DFT results

* α-As: revPBE+D3 aggregate shear modulus 51.0 GPa, aggregate Young's modulus 121 GPa, isotropic Poisson's ratio 0.184, C11 166 GPa, C12 39.9 GPa, C13 32.3 GPa [observed: Young's modulus 39 GPa, C11 123.6 GPa (295 K, quoted from Pace et al.), C12 30.3 GPa (single crystal, ultrasonic pulse echo), C13 64.3 GPa (single crystal, ultrasonic pulse echo)]
* rhombohedral Ca2N [#166]: optB88-vdW aggregate shear modulus 16.4 GPa, aggregate Young's modulus 42.9 GPa, isotropic Poisson's ratio 0.307, C11 105 GPa, C12 29.3 GPa, C13 7.0 GPa